Simulation summary

At the r2SCAN level, AgCuO₂ in No. 47 shows a computed energy gap of 0.00 eV.
At the r2SCAN with HSE06 band edges level, substitutional Mg on the Lu site in sodium lutetium sulfide (NaLuS₂) in No. 166 (in the growth that favours it most) shows a ΔH_f (E_F = E_VBM + E_g/2) of -0.25 eV.
According to r2SCAN, a dilute Al dopant in CaV₃Sb₄ in No. 69 (remark: it replaces Sb) has a ΔH_soln (at solute saturation) of 0.48 eV and a volume change ΔV of -9.7 Å³ per solute atom.
According to r2SCAN+rVV10, LaMgSb₂ in No. 129 has a volume-normalized absorption cross section of a small nanosphere in water (400–700 nm) of 11 μm²/μm³ and a volume-normalized absorption cross section of a small nanosphere in water (700–1350 nm) of 7.8 μm²/μm³.
According to r2SCAN+rVV10, P6/mmm ScB2(10-11) on Fm-3m HfO2(111) (remark: this method failed a lab check: work of separation) has an ideal work of separation (W_sep) of 1.62 J/m².
At the PBEsol level, LiPt₄CuZnAl in No. 123 shows a mean atomic volume of 13.5 A^3/atom.
At the r2SCAN level, Pd₈Bi₃Te in No. 8 shows a DOS at E_F with SOC of 0.52 per eV per atom.
According to r2SCAN, HfTi₂Se₄ in No. 12 has a product of resistivity and electron mean free path along the least favourable axis of 201 ×10⁻¹⁶ Ω m².
According to HSE06, interstitial Ag in Rb₂Ag₄S₃ in No. 12 (remark: further charges may be stable) has a charge-state transition level (+1/0) referenced to the VBM of 0.92 eV and a charge-state transition level (+1/0) under the CBM of 0.02 eV.
At the r2SCAN level, Ca₂GdTaO₆ in No. 7 shows a Gd atomic magnetic moment μ(Gd) of 6.85 μB.
At the r2SCAN shifted to the HSE06 gap level, orthorhombic KGdF₄ shows a long-wavelength index of refraction of 1.49, a high-frequency dielectric constant of 2.23, a RI at 589 nm of 1.50, a static electronic birefringence of 0.009, a double refraction for 589 nm light of 0.009 and a ν_d of 120.
According to r2SCAN, PrNbO4 in C2/c (at 600 K) has a cutoff frequency for 50% of the phonon heat transport of 72 cm-1 and a cutoff frequency for 90% of the phonon heat transport of 374 cm-1.
According to r2SCAN+U, MgCoF6 in R-3 has a vibrational contribution to the free energy at 50 K of 63 meV atom⁻¹, a vibrational contribution to the free energy at 100 K of 62 meV atom⁻¹, a vibrational contribution to the free energy at 200 K of 53 meV atom⁻¹, a vibrational contribution to the free energy at 298 K of 37 meV atom⁻¹, a vibrational contribution to the free energy at 600 K of -51 meV atom⁻¹ and a vibrational contribution to the free energy at 1000 K of -222 meV atom⁻¹.
According to r2SCAN with HSE06 band edges, a N vacancy defect in ordered In₀.₅Al₀.₅N in No. 33 (site 4a at 0.1 0.15 0.41, in equilibrium with the phases into which the crystal would decompose) has a ΔH_f (E_F = E_VBM + E_g/2) of 1.86 eV.
At the r2SCAN+SOC level, La₃Ni₂Pt₁₃ in No. 191 shows a m_orb(Ni) for M ∥ c of 0.018 μB and a Ni orbital magnetic moment (spin quantization axis along a) of 0.003 μB.
At the r2SCAN level, Ag₂PdF₅ in No. 71 shows a hole effective mass along [100] of 0.17 m_0 and an effective hole mass parallel to b of 11 m_0.
According to r2SCAN+U, V₄OF₁₁ in No. 1 has an E above hull of 0.0 meV atom⁻¹ and a D_calc of 3.55 g/cm³.
At the r2SCAN level, Ti₁₂In₃Sb in No. 47 shows a per-atom electron population of the occupied Ti(3d) states of 2.9, a centre of gravity of the occupied Ti 3d states with respect to the Fermi energy of -1.23 eV, a per-atom electron population of the occupied In(5s) states of 1.2, a centre of gravity of the occupied In 5s states with respect to the Fermi energy of -6.42 eV, a per-atom electron population of the occupied In(5p) states of 2.9 and a centre of gravity of the occupied In 5p states with respect to the Fermi energy of -2.38 eV.
According to r2SCAN, TlBiP2S6 in P21 has a dE_g/dP of -152 meV/GPa, a computed hydrostatic deformation potential of the gap (dE_g/dlnV) of 2.64 eV, a computed derivative of the smallest direct gap with respect to ln V of 3.13 eV and an incompressibility K of 17.3 GPa.
At the r2SCAN shifted to the HSE06 gap level, SrAgPuS₃ in No. 63 shows an a-axis refractive index at 589 nm of 2.73, a refractive index along the b axis at 589 nm of 2.44 and an index of refraction for c-polarized light (589 nm) of 2.57.
At the r2SCAN level, ThPaNi₂As₂ in No. 164 shows an imaginary part of the dielectric constant due to interband transitions at 3 eV of 14 and an imaginary part of the dielectric constant due to interband transitions at 5 eV of 9.0.
According to r2SCAN, La₁₂Ag₅In in No. 71 has a net spin moment of 0.07 μ_B/atom.
According to r2SCAN, AcPuPO₂ in No. 63 has a shortest Pu–O bond length of 2.10 Å, a shortest Ac–O bond length of 2.64 Å and a shortest Pu–P bond length of 2.84 Å.
At the r2SCAN+SOC level, mobile holes (h⁺) in LiTcO₄·3H₂O in No. 186 (remark: The holes are so heavy that they may hop rather than move in bands, which the calculation assumes) shows a Seebeck coefficient at 600 K and a carrier concentration of 1e+18 cm⁻³ of 856 μV K⁻¹, a Seebeck coefficient at 600 K and a carrier concentration of 1e+19 cm⁻³ of 658 μV K⁻¹, a Seebeck coefficient at 600 K and a carrier concentration of 1e+20 cm⁻³ of 460 μV K⁻¹ and a Seebeck coefficient at 600 K and a carrier concentration of 1e+21 cm⁻³ of 264 μV K⁻¹.
According to r2SCAN, TiNi₂Si₂Bi in No. 194 has a net spin moment of 0.00 μ_B/atom.
Measurements on Si3N4 (P31c) find a bulk modulus of 228.5 GPa (powder, 295 K, X-ray diffraction under static compression to 48 GPa). According to r2SCAN+rVV10, alpha-silicon nitride in No. 159 has a bulk modulus B_0 of 241 GPa.
According to r2SCAN, pyrochlore Ca₂Ru₂O₇ has an EFG V_zz (Ca) of -9.32 ×10²¹ V/m², an asymmetry parameter of the electric field gradient at Ca of 0.03, a magnitude of the Ca quadrupole coupling constant of 9.19 MHz, a highest nuclear quadrupole resonance frequency of calcium of 1.97 MHz, an EFG V_zz (Ru) of 1.37 ×10²¹ V/m² and an asymmetry parameter of the electric field gradient at Ru of 0.53.
According to r2SCAN+SOC, V₃MoRh₂ in No. 65 has a net spin magnetization of 0.41 T.
At the PET-MAD-S 1.6 (machine-learned potential) level, AlInGa2As3Sb in Amm2 (+3% biaxial strain in the (001) plane) shows a strain energy per atom of 12.04 meV atom⁻¹ and a direction-averaged in-plane stress σ_ip (positive for tension) of 2.452 GPa.
According to PBEsol, FeSc2Si2 in Immm has a density of states within about 0.4 eV of the Fermi energy of 0.703 states/eV per atom.
At the r2SCAN level, La₃Pd₄Zn₇ in No. 12 shows an intensity reflection coefficient at 450 nm of 50 %, an intensity reflection coefficient at 550 nm of 60 %, an intensity reflection coefficient at 633 nm of 65 % and an intensity reflection coefficient at 650 nm of 65 %.
At the PBEsol level, the (010) surface plane of Au₄InSn₂ in No. 55 (5.2 Å film) shows a specific surface energy of 0.68 J/m².